First-principles data

r2SCAN+rVV10 run on tetragonal Tl4SnSe3 (I4/mcm, no. 140) finished: reflectance (450 nm) = 54 %, reflectance (550 nm) = 50 %, reflectance (633 nm) = 48 %, reflectance (650 nm) = 48 %
DFT (r2SCAN) run on TbPdIn (P-62m) (remark: metallic, and in good metals electrons carry most of the heat) finished: bulk over shear modulus = 3.32, longitudinal sound speed = 3.72 km/s, transverse sound speed = 1.73 km/s, mean sound speed = 1.95 km/s, Debye temperature = 207 K, minimum lattice thermal conductivity = 0.51 W/(m K)
DFT (r2SCAN) run on monoclinic IrWO6 (P21/c, no. 14) finished: mean on site force constant (Ir) = 791 N/m, mean on site force constant (W) = 357 N/m, mean on site force constant (O) = 246 N/m
DFT (r2SCAN) run on rhombohedral InCoS2 (R-3m, no. 166) finished: volume = 18 Å³/atom
PET-OMAD-S (machine-learned potential) run on monoclinic LuBi3Mo4N12 (C2, no. 5) finished: shear modulus (Hill average) = 43.59 GPa, Young's modulus (Hill average) = 110.4 GPa, Poisson's ratio (Hill average) = 0.266, longitudinal speed of sound in a polycrystal = 4.280 km/s, transverse speed of sound in a polycrystal = 2.416 km/s, elastic Debye temperature = 324.1 K
r2SCAN shifted to the HSE06 gap run on LiBaCuF6 (P312) finished: refractive index at 589 nm (across c) = 1.57, refractive index at 589 nm (along c) = 1.58
hybrid DFT (HSE06) run on cubic Fr2KYI6 (Fm-3m, no. 225) finished: calculated band gap = 4.3 eV
DFT (r2SCAN) run on orthorhombic In7P4As2Sb (Imm2, no. 44), Sn on the In site (site 6 of 7), 1 of 14 replaced finished: substitution energy = 1.3 eV
vdW-DF-C09 run on rhombohedral KLi3S2 (R-3m, no. 166) finished: calculated smallest direct gap = 3.523 eV
DFT (r2SCAN) run on tetragonal ZrNi5Si (P4/mmm, no. 123) finished: field gradient Vzz (Zr) = 1.80 ×10²¹ V/m², field gradient's asymmetry (Zr) = 0.00, quadrupole coupling size (Zr) = 7.66 MHz, highest NQR line (Zr) = 2.30 MHz, field gradient Vzz (Si) = 1.62 ×10²¹ V/m², field gradient's asymmetry (Si) = 0.00
r2SCAN+rVV10 run on tetragonal CsNaSe (P4/nmm, no. 129) finished: volume = 33 Å³/atom; vs measured: volume 33.56 Å³/atom (diffraction)
DFT (r2SCAN) run on rhombohedral NiPt2Zn4 (R-3m, no. 166) finished: nearest neighbours (Pt–Zn) = 2.50 Å, nearest neighbours (Ni–Zn) = 2.55 Å
PBEsol+DMFT run on cubic MoCr4Mg (F-43m, no. 216) finished: largest lasting moment of a d shell in the paramagnet = 0.141 μB, largest instantaneous moment of a d shell = 1.988 μB, mass enhancement of the quasiparticles = 1.257
r2SCAN+U run on tetragonal NiFe2O4 (P4122, no. 91) finished: formation energy = -1.6 eV/atom; vs measured: NiFe2O4 (alloy, Fd-3m): formation enthalpy -1071 kJ/mol, or -1.585 eV/atom (298.15 K, assessed experimental thermochemistry)
r2SCAN+rVV10 run on defect chalcopyrite ZnIn2Te4 finished: density = 5.69 g/cm³, energy above competing phases = -17 meV/atom, cohesive energy = 2.88 eV/atom; vs measured: density 5.83 g/cm³ (defect chalcopyrite)
DFT (r2SCAN) run on rhombohedral MnRh4Ga3 (R-3m, no. 166) finished: states at the Fermi level = 0.17 per eV per atom